Calculations on Ag8VS6 [Pmn21] with r2SCAN yield a mean atomic volume of 20.0 Å3/atom.

With r²SCAN+rVV10, we obtain for GeSe3 [Cmce] a mean atomic volume of 28.5 Å3/atom.

With r2SCAN, we obtain for TaCrC [P4/mmm] a mean atomic volume of 11.9 Å3/atom.

Calculations on HfTa2Rh5 [Pbam] with r2SCAN yield a mean atomic volume of 15.6 Å3/atom.

Calculations on LaSi (lanthanum monosilicide) [Cmcm] with r2SCAN yield a mean atomic volume of 25.9 Å3/atom. In the lab, LaSi (Pnma) shows a volume of 25.16 Å³/atom (diffraction).

With PET-MAD-S 1.6 (machine-learned potential), we obtain for LiScTe2 [Pnnm] a mean atomic volume of 26.0 Å3/atom.

Calculations on 1T-hafnium(IV) selenide (-1.6% [11-20] uniaxial strain) with PET-OMAD-S+D3(BJ) (machine-learned potential) yield a mean atomic volume of 22.3 Å3/atom.

Calculations on Al2B [P-3m1] with r²SCAN+rVV10 yield a mean atomic volume of 12.5 Å3/atom.

Calculations on SnCl2F [I4/mmm] with r2SCAN yield a mean atomic volume of 29.6 Å3/atom.

Calculations on Ag3Hf2F14 [P-1] with r2SCAN yield a mean atomic volume of 14.8 Å3/atom. As measured, Ag3Hf2F14 (C2/m) has a volume of 14.76 Å³/atom (diffraction).

With HSE06, we obtain for TiNbCN [P2_1/m] a mean atomic volume of 10.2 Å3/atom.

With PBEsol+U, we obtain for Li3UO4 [I4/mmm] a mean atomic volume of 10.5 Å3/atom.

With r2SCAN, we obtain for TiZn2Al [P4/mmm] a mean atomic volume of 14.8 Å3/atom.

Calculations on ordered Mg0.25Cd0.5Hg0.25S0.5Se0.5 [Pm] with PET-OMAD-S (machine-learned potential) yield a mean atomic volume of 26.0 Å3/atom.

With rVV10, we obtain for FeGe(OH)6 [P1] a mean atomic volume of 7.8 Å3/atom.

Calculations on Y4CdS2 [Cmcm] with r²SCAN+rVV10 yield a mean atomic volume of 24.8 Å3/atom.

With r²SCAN+rVV10, we obtain for BaPtNi [Imma] a mean atomic volume of 19.3 Å3/atom.

With PBEsol, we obtain for Ti2Se3 [P2_1/m] a mean atomic volume of 19.5 Å3/atom.

Calculations on 1T-platinum ditelluride with LDA yield a mean atomic volume of 23.9 Å3/atom. In experiments on it, the volume is 24.43 Å³/atom (diffraction).

Calculations on LaMg2Pd2 [I4/mmm] with r2SCAN yield a mean atomic volume of 21.5 Å3/atom.

With r2SCAN, we obtain for NiRuPt14 [Amm2] a mean atomic volume of 15.1 Å3/atom.

Calculations on HgRh2NiC [P4/mmm] with HSE06 yield a mean atomic volume of 12.8 Å3/atom.

With r2SCAN, we obtain for Th2OsAg [P2_1/m] a mean atomic volume of 25.4 Å3/atom.

Calculations on CaYPd2P2 [P-3m1] with r2SCAN yield a mean atomic volume of 19.3 Å3/atom.

With r²SCAN+rVV10, we obtain for Os2OCl8 [C2/m] a mean atomic volume of 24.7 Å3/atom.

With vdW-DF3-opt2, we obtain for cubic Laves phase LuAl2 [Fd-3m] a mean atomic volume of 19.0 Å3/atom.

Calculations on Rh5Ge2Si [Pbam] with r2SCAN yield a mean atomic volume of 13.8 Å3/atom.

Calculations on ordered Rb1.5K0.5CdH4 [P-3m1] with r2SCAN yield a mean atomic volume of 20.7 Å3/atom.

With PBEsol, we obtain for AgGaS2 (AGS) [Fdd2] (remark: doubtful: it relaxed to a cell whose proportions differ from the given one's by over 8%) a mean atomic volume of 20.9 Å3/atom. When AgGaS2 (I-42d) is measured, the volume is 21.15 Å³/atom (diffraction).

Calculations on PbHgSTe [I-4m2] with r2SCAN yield a mean atomic volume of 27.9 Å3/atom.

With r2SCAN, we obtain for CaLaRh2In4 [Amm2] a mean atomic volume of 22.7 Å3/atom.

With r2SCAN, we obtain for MgV6S12 [P2_1/m] a mean atomic volume of 18.5 Å3/atom.